crystal & space group & experimental value & method & result \\
\hline
MgGeSe3 & R-3 & - & PET-OMAD-S (machine-learned potential) & wavenumber of the lowest-lying optical phonon at the Brillouin zone centre (negative if imaginary) 73.56 cm⁻¹; mean coefficient of linear thermal expansion at T = 300 K 10.94 ppm/K; mode-averaged Grüneisen parameter at T = 300 K 1.119; molar heat capacity at constant pressure and 300 K 119.50 J/(mol K); entropy at 298.15 K 175.35 J/(mol K) \\
cubic InLi$_{2}$Rh & F-43m & - & GGA-PBEsol & wavenumber of the lowest-lying optical phonon at the Brillouin zone centre (negative if imaginary) 166.1 cm⁻¹; mean coefficient of linear thermal expansion at T = 300 K 14.31 ppm/K; mode-averaged Grüneisen parameter at T = 300 K 1.399; molar heat capacity at constant pressure and 300 K 90.92 J/(mol K); entropy at 298.15 K 115.40 J/(mol K) \\
rhombohedral AgBiTe$_{2}$ & R-3m & AgBiTe2 (phase not stated): linear thermal expansion coefficient 20 10⁻⁶/K (above 120 C, intermediate phase) & GGA-PBEsol & wavenumber of the lowest-lying optical phonon at the Brillouin zone centre (negative if imaginary) 61.70 cm⁻¹; mean coefficient of linear thermal expansion at T = 300 K 18.66 ppm/K; mode-averaged Grüneisen parameter at T = 300 K 2.256; molar heat capacity at constant pressure and 300 K 102.84 J/(mol K); entropy at 298.15 K 206.84 J/(mol K) \\
rhombohedral InLiSe$_{2}$ & R-3m & InLiSe2 (Pna21): linear thermal expansion coefficient 9.97 10⁻⁶/K (303 to 703 K, variable-temperature powder XRD), linear thermal expansion coefficient 5.64 10⁻⁶/K (along c, 303 to 703 K, powder X-ray diffraction), heat capacity 95.08 J/(mol K) (295 K, calorimetry) & GGA-PBEsol & wavenumber of the lowest-lying optical phonon at the Brillouin zone centre (negative if imaginary) 79.90 cm⁻¹; mean coefficient of linear thermal expansion at T = 300 K 23.27 ppm/K; linear thermal expansivity normal to the c-axis at 300 K 20.05 ppm/K; linear thermal expansivity along c at 300 K 29.70 ppm/K; mode-averaged Grüneisen parameter at T = 300 K 1.622; molar heat capacity at constant pressure and 300 K 98.84 J/(mol K) \\
trigonal BaGaHSn & P3m1 & - & GGA-PBEsol & wavenumber of the lowest-lying optical phonon at the Brillouin zone centre (negative if imaginary) 95.57 cm⁻¹; mean coefficient of linear thermal expansion at T = 300 K 14.32 ppm/K; linear thermal expansivity normal to the c-axis at 300 K 11.12 ppm/K; linear thermal expansivity along c at 300 K 20.72 ppm/K; mode-averaged Grüneisen parameter at T = 300 K 1.181; molar heat capacity at constant pressure and 300 K 80.84 J/(mol K) \\
LuRh3B & Pm-3m & - & GGA-PBEsol & wavenumber of the lowest-lying optical phonon at the Brillouin zone centre (negative if imaginary) 114.3 cm⁻¹; mean coefficient of linear thermal expansion at T = 300 K 7.350 ppm/K; mode-averaged Grüneisen parameter at T = 300 K 1.788; molar heat capacity at constant pressure and 300 K 111.30 J/(mol K); entropy at 298.15 K 150.20 J/(mol K) \\
defect chalcopyrite Ga$_{2}$HgTe$_{4}$ & I-4 & - & GGA-PBEsol & wavenumber of the lowest-lying optical phonon at the Brillouin zone centre (negative if imaginary) 42.22 cm⁻¹; mean coefficient of linear thermal expansion at T = 300 K 9.913 ppm/K; mode-averaged Grüneisen parameter at T = 300 K 0.715; molar heat capacity at constant pressure and 300 K 170.24 J/(mol K); entropy at 298.15 K 316.54 J/(mol K) \\
ScCuSn & F-43m & - & PET-OMAD-S (machine-learned potential) & wavenumber of the lowest-lying optical phonon at the Brillouin zone centre (negative if imaginary) 183.4 cm⁻¹; mean coefficient of linear thermal expansion at T = 300 K 13.28 ppm/K; mode-averaged Grüneisen parameter at T = 300 K 1.623; molar heat capacity at constant pressure and 300 K 72.00 J/(mol K); entropy at 298.15 K 98.10 J/(mol K) \\